At the PET-OMAD-S (machine-learned potential) level, Ca2NCl (R-3m) shows a frequency of the lowest Γ-point optical mode (negative values denote imaginary frequencies) of 132.8 1/cm, an average linear CTE at 300 K of 16.21 ppm/K, a basal-plane linear expansion coefficient α⊥ at 300 K of 16.23 ppm/K, an αc at 300 K of 16.15 ppm/K, a mean Gruneisen parameter ⟨γ⟩ (300 K) of 1.498 and a Cp(300 K) of 90.72 J/(mol K). At the PBEsol, harmonic, at constant volume level, tetragonal Rh2CaSi2 (I4/mmm) shows a constant-volume heat capacity at 298 K (PBEsol, harmonic approximation) of 110.5 J/(mol K). At the PBEsol level, B2 RuAl (Pm-3m) shows an average linear CTE at 300 K of 7.916 ppm/K, a mean Gruneisen parameter ⟨γ⟩ (300 K) of 1.836, a Cp(300 K) of 45.90 J/(mol K) and a S(298.15 K) of 50.60 J/(mol K). According to PET-OMAD, quasi-harmonic to first order, at constant pressure, on a structure that the potential relaxed and DFT didn't, orthorhombic AlHf3N (Cmcm) has a molar heat capacity Cp at 300 K using a machine-learning force field of 111.0 J/(mol K). Measurements on AlHf3N (phase not stated) find a heat capacity of 124 J/(mol K) (ceramic, 298 K). According to r²SCAN, quasi-harmonic to first order, at constant pressure, with the electrons' part, if any, monoclinic Nb3TaNd4O16 (P2) has a r2SCAN isobaric heat capacity at 300 K of 473 J/(mol K). According to a learned potential, harmonic, at constant volume, on a structure that the potential relaxed and DFT didn't, hexagonal Pt3IrSr4 (P6_3/mmc) has a constant-volume heat capacity CV at 298 K (MLIP, harmonic approximation) of 195.2 J/(mol K). According to PBEsol, KI (Fm-3m) has an average linear CTE at 300 K of 41.56 ppm/K, a mean Gruneisen parameter ⟨γ⟩ (300 K) of 1.605, a Cp(300 K) of 52.22 J/(mol K) and a S(298.15 K) of 106.86 J/(mol K). As measured, KI (Fm-3m) has a linear thermal expansion coefficient of 40.3 10⁻⁶/K (cubic), a Grüneisen parameter of 1.47 (NaCl structure, high-temperature limit), a heat capacity of 52.93 J/(mol K) (298 K) and a standard entropy of 106.32 J/(mol K) (298.15 K). At the PET-OMAD-S (machine-learned potential) level, cubic Mo2TaNb (Fm-3m) shows a frequency of the lowest Γ-point optical mode (negative values denote imaginary frequencies) of 175.3 1/cm, an average linear CTE at 300 K of 6.779 ppm/K, a mean Gruneisen parameter ⟨γ⟩ (300 K) of 1.763, a Cp(300 K) of 95.16 J/(mol K) and a S(298.15 K) of 128.12 J/(mol K). At the PBEsol level, Ag shows an average linear CTE at 300 K of 16.82 ppm/K, a mean Gruneisen parameter ⟨γ⟩ (300 K) of 2.448, a Cp(300 K) of 25.34 J/(mol K) and a S(298.15 K) of 41.30 J/(mol K). When it is measured, the linear thermal expansion coefficient is 19 10⁻⁶/K (at STP), the Grüneisen parameter is 2.34 (fcc, from thermal expansion, bulk modulus and heat capacity), the heat capacity is 25.3 J/(mol K) (bulk) and the standard entropy is 42.55 J/(mol K) (native silver, 298 K). According to PBEsol, D022 Al3Ti (I4/mmm) has a frequency of the lowest Γ-point optical mode (negative values denote imaginary frequencies) of 202.7 1/cm, an average linear CTE at 300 K of 10.51 ppm/K, a basal-plane linear expansion coefficient α⊥ at 300 K of 10.01 ppm/K, an αc at 300 K of 11.49 ppm/K, a mean Gruneisen parameter ⟨γ⟩ (300 K) of 1.487 and a Cp(300 K) of 89.88 J/(mol K). Measurements on it find a linear thermal expansion coefficient of 10.65 10⁻⁶/K (293 to 1143 K), a linear thermal expansion coefficient of 14 10⁻⁶/K and a heat capacity of 98.38 J/(mol K) (298 K). At the r²SCAN+D4, harmonic, at constant volume level, tetragonal Li5I2Br3 (I4/mmm) shows a CV(298 K) from r2SCAN harmonic phonons of 238 J/(mol K). According to PET-MAD, anharmonic (SCPH), at 300 K, on a structure that the potential relaxed and DFT didn't, orthorhombic CuAgK2O4 (Amm2) (temperature: 300) has a SCPH atomic volume at 300 K using a machine learning interatomic potential of 18.75 Å³/atom and a vibrational entropy at 300 K from SCPH with a machine-learning potential of 204.0 J/(mol K). According to PBEsol, tetragonal ZnCdO2 (P-4m2) has a frequency of the lowest Γ-point optical mode (negative values denote imaginary frequencies) of 48.98 1/cm, an average linear CTE at 300 K of 1.839 ppm/K, a mean Gruneisen parameter ⟨γ⟩ (300 K) of 0.273, a Cp(300 K) of 83.20 J/(mol K) and a S(298.15 K) of 105.16 J/(mol K). At the PET-OMAD-S (machine-learned potential) level, LiF shows an average linear CTE at 300 K of 32.94 ppm/K, a mean Gruneisen parameter ⟨γ⟩ (300 K) of 1.858, a Cp(300 K) of 42.96 J/(mol K) and a S(298.15 K) of 36.16 J/(mol K). Experimentally, LiF (Fm-3m) has a linear thermal expansion coefficient of 34.4 10⁻⁶/K (cubic), a Grüneisen parameter of 1.6 (298 K, thermodynamic Grüneisen parameter), a heat capacity of 40.6 J/(mol K) (single crystal) and a standard entropy of 8.6 cal/(mol K) (298 K). According to r²SCAN, quasi-harmonic to first order, at constant pressure, with the electrons' part, if any, monoclinic Zn2VO7I (Pc) has a r2SCAN isobaric heat capacity at 300 K of 211 J/(mol K). At the PBEsol, harmonic, at constant volume level, RbLa2CuTeSe3 (Cmcm) (element: Rb) shows a constant-volume heat capacity at 298 K (PBEsol, harmonic approximation) of 194.4 J/(mol K). At the PET-OMAD-S (machine-learned potential) level, tetragonal Al3Mo2 (I4/mmm) shows a frequency of the lowest Γ-point optical mode (negative values denote imaginary frequencies) of 135.1 1/cm, an average linear CTE at 300 K of 8.717 ppm/K, a mean Gruneisen parameter ⟨γ⟩ (300 K) of 1.546, a Cp(300 K) of 112.40 J/(mol K) and a S(298.15 K) of 125.10 J/(mol K). According to PET-OMAD-S (machine-learned potential), In2SbP (P-4m2) has an average linear CTE at 300 K of 5.857 ppm/K, a mean Gruneisen parameter ⟨γ⟩ (300 K) of 0.686, a Cp(300 K) of 94.44 J/(mol K) and a S(298.15 K) of 154.64 J/(mol K). At the PET-OMat, harmonic (on a structure that the potential relaxed and DFT didn't) level, RbCrHfF7 (Amm2) (element: Cr) shows a first phononic band gap edge ratio from a machine-learned interatomic potential (upper/lower, 1 when there is no gap) of 1.06, a vibrational zero-point energy calculated with a machine learning force field of 44.1 meV/atom, a vibrational contribution to the entropy at T = 298 K (ML potential) of 303 J/(mol K), a constant-volume heat capacity CV at 298 K (MLIP, harmonic approximation) of 217 J/(mol K) and a chromium phonon band centre from a machine-learned interatomic potential of 210 1/cm. According to PBEsol, CaPbS2 (P4/mmm) has an average linear CTE at 300 K of 14.72 ppm/K, a mean Gruneisen parameter ⟨γ⟩ (300 K) of 1.674, a Cp(300 K) of 96.96 J/(mol K) and a S(298.15 K) of 145.52 J/(mol K). According to PBEsol, harmonic, Ni3MnO4 (R-3m) has a PBEsol first phonon gap edge ratio (upper/lower, 1 if gapless) of 1, an E_ZPE from PBEsol phonons of 49.4 meV/atom, a harmonic lattice entropy at 298 K from PBEsol phonons of 180.8 J/(mol K) and a constant-volume heat capacity at 298 K (PBEsol, harmonic approximation) of 172.0 J/(mol K). According to PBEsol, rock salt LaS (Fm-3m) has an average linear CTE at 300 K of 9.677 ppm/K, a mean Gruneisen parameter ⟨γ⟩ (300 K) of 1.638, a Cp(300 K) of 47.90 J/(mol K) and a S(298.15 K) of 65.86 J/(mol K). As measured, it has a linear thermal expansion coefficient of 11.5 10⁻⁶/K, a heat capacity of 11.498 cal/(mol K) (298 K) and a standard entropy of 73.2 J/(mol K) (298.15 K, evaluated compilation). According to PET-MAD, by thermodynamic integration, cubic SrF2 has a uMLIP-predicted melting point of 1713 K, a latent heat of fusion (universal MLIP) of 27.3 kJ/mol and a ΔV_fus/V from a universal MLIP of 6.2 %. Experimentally, it has a melting point of 1750 K (CRC Handbook value). At the r²SCAN, harmonic, at constant volume level, half-Heusler FeTaSb (element: Sb) shows a CV(298 K) from r2SCAN harmonic phonons of 69.0 J/(mol K).